r2SCAN meta-GGA gives MoO<sub>2</sub> (molybdenum(IV) oxide) (No. 87) a volume of 12.0 Å³ per atom. In the lab, MoO2 (P21/c) shows a volume of 10.83 Å³/atom (diffraction).
GLLB-SC predicts that InBr (indium monobromide) (No. 63) has a computed smallest direct gap of 2.139 eV. Experimentally, it has a smallest direct gap of 2.33 eV (2 K, polarised reflection).
HSE06 hybrid DFT gives Sc<sub>2</sub>Br<sub>3</sub>Cl<sub>3</sub> (No. 157) a computed least direct gap of 4.59 eV.
r2SCAN, averaged at 300 K gives TaNbSe<sub>2</sub>Cl<sub>2</sub> (No. 156) a mean hole mass of 1.16 mₑ.
BLYP predicts that CdPbSnSe3 (P3m1) has a mean electron effective mass of 0.23 electron masses.
DFT (PBEsol) gives Li (metallic lithium) (No. 229) ((111)-plane biaxial strain: -0.75%) a resistivity at 300 K of 11.2 μΩ cm. When unstrained Li (Im-3m) is measured, the resistivity is 9.35 μΩ cm (298 K).
HSE06 hybrid DFT predicts that K<sub>4</sub>CaZnO<sub>4</sub> (No. 23) has a computed band gap of 3.71 eV.
r2SCAN meta-GGA gives AlB2-type HfB2 (P6/mmm) a share of sunlight that a flat surface absorbs of 45 %, a plasmonic quality −ε1/ε2 at 633 nm of 0.00, a reflectance at 633 nm of 53 % and a transmittance of daylight through a film 10 nm thick of 22 %.
DFT (PBEsol) predicts that TaSiC<sub>2</sub> (No. 156) has an elastic Debye temperature of 513.0 K.
DFT (PBEsol) gives NiAs-type nickel monoantimonide (5 GPa) a resistivity at 300 K of 7.7 μΩ cm.
DFT (PBEsol) predicts that MnCoAl<sub>2</sub> (No. 123) (biaxially strained by +2.4% in the (110) plane, cell otherwise fixed) has a mean distance to the nearest neighbour of 2.522 Å, a shortest distance from Al to its first shell of neighbours of 2.522 Å and a longest distance from Al to its first shell of neighbours of 2.522 Å.
r2SCAN meta-GGA gives PbCrO<sub>3</sub> (No. 221) a density of 8.95 g/cm³, an energy above competing phases of 131 meV/atom, a cohesive energy of 4.70 eV/atom and a states at Fermi level of 0.59 per eV per atom.